Simulation summary

- orthorhombic FeTaSi (Pnma): GGA-PBE net magnetic moment 0.00 μB per atom
- NaCoN (P42/mmc): r2SCAN meta-GGA net magnetic moment 0.00 μB per atom
- trigonal Zn₂SrP₂ (P3̄m1): r2SCAN meta-GGA net magnetic moment 0.00 μB per atom
- Bi4CdSe7 (P-3m1): optB86b-vdW net magnetic moment 0.00 μB per atom
- hexagonal TiPa₃Sb₅ (P6₃/mcm): r²SCAN+rVV10 net magnetic moment 0.52 μB per atom
- tetragonal Os₄CeB₄ (P4₂/nmc): GGA-PBE net magnetic moment 0.00 μB per atom
- rhombohedral Ni₂Sc₃As₂ (R3̄m): r2SCAN meta-GGA (remark: the magnetic order is undecided) net magnetic moment 0.09 μB per atom
- orthorhombic InNaTe (Cmcm): r²SCAN+rVV10 net magnetic moment 0.00 μB per atom
- cubic rubidium nickel trifluoride: r²SCAN+U net magnetic moment 0.00 μB per atom [expt.: RbNiF3 (P63/mmc): net moment 0.151 μB/atom (at 4.2 K, from the saturation magnetisation, on a single crystal)]
- cubic Rh₆MgCa₄Sb₆ (Im3̄m): r2SCAN meta-GGA net magnetic moment 0.00 μB per atom
- hexagonal Cu₃NaS₃ (P6̄m2): GGA-PBEsol net magnetic moment 0.00 μB per atom
- rhombohedral TbOF (R3̄m): r2SCAN meta-GGA (remark: 4f moments left out) net magnetic moment 0.00 μB per atom